Calculated properties

* Ca(111) on TaC(001) (rock salt structure): r2SCAN+rVV10 W_sep 1.78 J/m^2, adhesion work (no more than twice the surface energy of the metal) 1.12 J/m^2, angle of contact 0 °, metal–substrate distance 2.44 angstrom
* barium lithium orthosilicate (P63cm): r²SCAN (remark: signs depend on the cell's orientation) r33 1.30 pm/V, r51 -0.97 pm/V, r13 -0.93 pm/V
* beta-NaFeO2-type magnesium silicon nitride, neutral vacant nitrogen site (VN), Wyckoff 4a, (x, y, z) = (0.05, 0.6, 0.36), N-rich chemical potentials: r²SCAN unrelaxed E_form 6.06 eV, total magnetic moment change ΔM 1 μ_B
* ordered Sn0.5Ge0.5Te (R3m): strained cells' levels (r2SCAN, without spin-orbit coupling) conduction-band deformation potential 2.0 eV
* TaWCN (P-6m2): SevenNet-0 (machine-learned potential) bulk elastic modulus 330 GPa
* ScRhSn2 (Cmcm): r²SCAN Sc 3d projected DOS at the Fermi level (states/eV per Sc atom) 0.74, Rh 4d projected DOS at the Fermi level (states/eV per Rh atom) 0.44, Sn 5s projected DOS at the Fermi level (states/eV per Sn atom) 0.069, Sn 5p projected DOS at the Fermi level (states/eV per Sn atom) 0.21
* KNaUBr6 (P-31c): r2SCAN+U formation energy relative to the convex hull 7 meV/atom, crystallographic density D_x 3.84 g/cm³
* monoclinic indium digermanate, lithium on the indium site (LiIn), 1 of 6 replaced: HSE06 (remark: doubtful) computed maximum bandgap in the neighbourhood of the Fermi energy 1.738 eV [expt.: undoped In2Ge2O7 (C2/m): band gap = 4.43 eV]
* Ca4LaS5 (I4/mmm): r²SCAN rigidity modulus 43.4 GPa, Young's modulus E 107 GPa, ν 0.23, crystallographic density D_x 3.22 g/cm³, K 65.9 GPa, universal anisotropy index A^U 0.49
* Sr8Ga2Al (C2/m): r²SCAN shortest Sr–Ga bond length 3.22 angstrom, shortest Sr–Al bond length 3.46 angstrom
* Ba2IrS (P21/m): r2SCAN+rVV10 mean imaginary part of the interband dielectric function from 800 to 2500 nm 6.7
* SrCuInS3 (P21/m), Ho on Sr's site: HSE06 (remark: 4f levels left out) (1-/1+) level relative to the valence band maximum 1.51 eV, (1-/1+) level's depth below the conduction band minimum 0.16 eV
* K2SnSe3(110) surface (P-1): r2SCAN+rVV10 specific surface energy 0.22 J/m^2
* Ta4Ga2N(100) surface (Pbam), 3.6 Å thick layer: PET-MAD-S 1.6 (machine-learned potential) specific surface energy 2.59 J/m^2
* Nb6MoCr(100) surface (I4/mmm), 6.8 Å thick layer: GGA-PBEsol work function φ 4.62 eV
* dysprosium manganite (Pnma): r2SCAN+U O a-axis RMS displacement at 298 K 0.077 angstrom, root-mean-square displacement of oxygen atoms along b at 298 K 0.075 angstrom, r.m.s. amplitude of thermal vibration of O along the c-axis at T = 298 K 0.073 angstrom
* Ca2LuRuO6 (P21/c): r²SCAN 2p-projected electron count per O site in the occupied bands 5.0, DOS-weighted average of E − E_VBM over occupied O 2p states -2.64 eV
* MgTaO3 (I-4m2): r²SCAN crystallographic density D_x 7.22 g/cm³, ΔE vs. competing phases 267 meV/atom, cohesive energy per atom 6.36 eV atom⁻¹, total density of states (TDOS) at E_F 0.16 per eV per atom
* Ba8AgAu2N (Cmmm): r²SCAN Ba 5d projected DOS at the Fermi level (states/eV per Ba atom) 0.91, Ag 4d projected DOS at the Fermi level (states/eV per Ag atom) 0.024, Au 5d projected DOS at the Fermi level (states/eV per Au atom) 0.027, N 2p projected DOS at the Fermi level (states/eV per N atom) 0.19
* Li3FeHP2O8 (P-1): r2SCAN+U ⟨V_Bader⟩(Li) 3.2 Å^3, ⟨V_Bader⟩(Fe) 9.7 Å^3, ⟨V_Bader⟩(H) 1.0 Å^3, ⟨V_Bader⟩(P) 2.8 Å^3, ⟨V_Bader⟩(O) 14.5 Å^3
* monostrontium ruthenate (R-3c): HSE06 computed spin-resolved band gap (one channel) 2.04 eV
* Ta (110) on a La2O3 (0001) (A-type sesquioxide structure) substrate: r2SCAN+rVV10 with HSE06 band edges Φ_Bn 1.09 eV
* AgCdInS3 (Cm), Cd vacancy, in the growth that favours it most: r2SCAN+rVV10 with HSE06 band edges formation energy (charge -2, Fermi level at VBM) 2.90 eV
* Sc2MgZr3 (Cmcm): r²SCAN principal EFG component V_zz at the Mg site 0.20 ×10²¹ V/m², EFG asymmetry parameter η at the Mg site 0.25, size of the Mg NMR quadrupolar coupling C_Q 0.971 MHz, highest Mg NQR frequency 0.288 MHz
* C12H14O2S (P-1): HSE06 computed band gap 4.41 eV
* Hf2MnPd9 (P4/mmm): r²SCAN size of the Mn NMR quadrupolar coupling C_Q 3.86 MHz, highest Mn NQR frequency 1.16 MHz
* berlinite (aluminium orthophosphate): r²SCAN V/N 12.9 Å³ per atom [expt.: volume = 12.86 Å³/atom (diffraction)]
* Y3PdPt2Sn3 (P-62m): r²SCAN mean imaginary part of the interband dielectric function from 800 to 2500 nm 23
* Li2Ti2CoRhSn2 (P-4m2): r²SCAN formation energy relative to the convex hull 17 meV/atom, cohesive energy per atom 4.20 eV atom⁻¹, crystallographic density D_x 7.20 g/cm³, formation energy per atom including spin-orbit coupling -0.547 eV atom⁻¹
* NbFeP (F-43m), constrained to the NbFeAs lattice: LDA computed band gap 0.50 eV
* Bi2V3(PO4)6 (P1): r2SCAN+U depth of the other spin channel's band edge below the valence band maximum 1.26 eV, E_CBM(opposite spin) − E_CBM 0.88 eV
* Ni3AsS (Pmc21), (110) surface, 9.5 Å film: HSE06 mean density of states in a window of roughly ±0.2 eV centred on E_F 0.407 states/eV per atom